Computed values

Ca3PbTe4 in Pmmm
functional: r2SCAN+rVV10
valence-band separation E_v1 − E_v2: 0.56 eV

2H-molybdenum ditelluride in P63/mmc, ε_biax = -0.75% in the (11-20) plane
functional: rVV10
V/N: 26.3 A^3/atom
measured: unstrained MoTe2 (P63/mmc): volume = 24.96 Å³/atom (diffraction)

Al3N2As in I-4m2
functional: r2SCAN
lowest zone-center optical phonon frequency (negative if imaginary): 148.1 cm^-1

amorphous Sc2O3, interstitial F, mean over sites, Fermi level at the valence band's top, against F2 molecules
functional: r2SCAN
remark: the same calculation in HSE06 failed its lab check; a learned potential made the glass
defect formation energy E_f in the 0 charge state: -1.67 eV
defect formation energy E_f in the -1 charge state: -1.39 eV

PuAc2Cs2O6 in C2/m
functional: r2SCAN
enthalpy of formation: -2.92 eV atom⁻¹

Mn2NiTl3Cl9 in P-3m1
functional: r2SCAN+U
mean atoms-in-molecules (AIM) charge on Tl: 0.81 e
mean atoms-in-molecules (AIM) charge on Ni: 1.19 e
mean atoms-in-molecules (AIM) charge on Mn: 1.48 e
mean atoms-in-molecules (AIM) charge on Cl: -0.73 e

Li2ClF in P4/nmm
functional: r2SCAN shifted to the HSE06 gap
zero-frequency electronic refractive index: 1.60
electronic contribution to the dielectric constant: 2.56
real part of the complex refractive index at 589 nm: 1.61
optical birefringence (λ → ∞): 0.012
birefringence at 589 nm: 0.013
Abbe number: 59

CrCaSiO5 in C2/c
functional: r2SCAN+U shifted to the HSE06 gap
zero-frequency electronic refractive index: 2.95
electronic contribution to the dielectric constant: 8.73
optical birefringence (λ → ∞): 2.429
birefringence at 589 nm: 10.349
threshold energy for direct absorption of 1 per micrometer: 1.99 eV
calculated absorption edge offset above E_g: 0.44 eV

AgMgGaTe3 in Cm, holes
functional: HSE06 with spin–orbit coupling
Seebeck coefficient (1e+18 cm⁻³ doping, 600 K): 584 μV K⁻¹
Seebeck coefficient (1e+19 cm⁻³ doping, 600 K): 387 μV K⁻¹
Seebeck coefficient (1e+20 cm⁻³ doping, 600 K): 199 μV K⁻¹
Seebeck coefficient (1e+21 cm⁻³ doping, 600 K): 49 μV K⁻¹

SbAs2P in Pm
functional: r2SCAN+rVV10
D(E_F) with spin-orbit interaction: 0.10 per eV per atom

In2PtLi in Fm-3m
functional: r2SCAN
D(E_F): 0.23 per eV per atom

Sr4Ga3Si in Pmm2
functional: r2SCAN
elastic stiffness constant C11: 75.1 GPa
elastic stiffness constant C12: 16.0 GPa
elastic stiffness constant C13: 21.7 GPa
elastic stiffness constant C22: 56.0 GPa
elastic stiffness constant C23: 29.0 GPa
elastic stiffness constant C33: 49.1 GPa

PZT 80/20 in P1
functional: r2SCAN
calculated E_gap with SO coupling: 3.01 eV

Bi2Ge3Te6 in R-3m
functional: r2SCAN with spin–orbit coupling
remark: The undoped crystal's own electrons and holes change the coefficient by 10 μV/K or more up to 10¹⁸ per cm³ at 300 K, up to 10²⁰ at 600 K and up to 10²⁰ at 900 K, and the second set's often at heavier doping and lower temperature too. Those values hang on the gap, and on giving electrons and holes the same relaxation time. r2SCAN usually makes a gap too narrow. HSE06 gives these bands a gap of 0.19 eV
undoped Seebeck coefficient at 300 K: 154 μV K⁻¹
undoped Seebeck coefficient at 600 K: 132 μV K⁻¹

Ta2Zn3O8 in C2/c, CB electrons
functional: r2SCAN with spin–orbit coupling
(S²σ/τ)_max at T = 300 K: 5.6 ×10¹⁰ W/(m K² s)
(S²σ/τ)_max at T = 600 K: 14 ×10¹⁰ W/(m K² s)
(S²σ/τ)_max at T = 900 K: 19 ×10¹⁰ W/(m K² s)

amorphous WO3, interstitial Ag
functional: HSE06
remark: this method failed its lab check; a learned potential made the glass
standard deviation over sites of the +2/+1 transition level above the valence band edge: 0.16 eV